## Nb (Im-3m), no spin
r²SCAN results
ρ: 8.57 g cm⁻³
cohesive energy: 6.43 eV atom⁻¹
Fermi-level density of states: 1.418 per eV per atom
experiment: Nb (Im-3m): cohesive energy 721.3 kJ/mol (atomization enthalpy at 298 K); Nb (cubic, Im-3m): density 8.57 g/cm³ (298 K)

## tetragonal MnRu₄Ge₃ (I4/mmm, tetragonal)
r²SCAN results
ρ: 10.4 g cm⁻³

## orthorhombic Ni₃B (Pnma, orthorhombic)
r²SCAN results
ρ: 8.48 g cm⁻³
energy relative to competing phases: -13 meV atom⁻¹
cohesive energy: 5.28 eV atom⁻¹
Fermi-level density of states: 0.65 per eV per atom
experiment: density 8.17 g/cm³ (298 K)

## tetragonal TiTaO₄ (I4₁md, tetragonal)
r²SCAN+U results
ρ: 7.09 g cm⁻³
energy relative to competing phases: -46 meV atom⁻¹

## face-centered cubic Au
PBEsol results
ρ: 19.24 g cm⁻³
average nearest-neighbor distance: 2.886 Å
cell parameter a: 4.082 Å
average distance from the Au site to its 12 nearest neighbors: 2.886 Å
experiment: density 19 g/cm³ (298 K), a = 4.078 Å (fcc, 298 K)

## triclinic Ge₂OsSi₂₁O₄₈ (P1, triclinic)
r²SCAN results
ρ: 3.05 g cm⁻³
energy relative to competing phases: 61 meV atom⁻¹
cohesive energy: 6.25 eV atom⁻¹

## rhombohedral KPrSe₂ (R3̄m, rhombohedral)
r²SCAN+rVV10 results
ρ: 4.52 g cm⁻³
energy relative to competing phases: -153 meV atom⁻¹

## Sc2NbCo5B2 (P4/mbm)
r²SCAN results
ρ: 7.07 g cm⁻³